DFT results

Formula	Space group	Functional	Remark	Result	lab value
rhombohedral cesium chlorate (CsClO3)	R3m, No. 160	r2SCAN0	-	mean atomic volume 19.4 A^3/atom	volume = 19.67 Å³/atom (298 K, diffraction)
half-Heusler titanium cobalt antimonide	-	DFT (PBEsol)	without LO-TO splitting	highest optical phonon frequency at Γ 264 cm^-1	highest zone-centre phonon = 264 cm⁻¹ (half-Heusler, 300 K, Raman spectroscopy)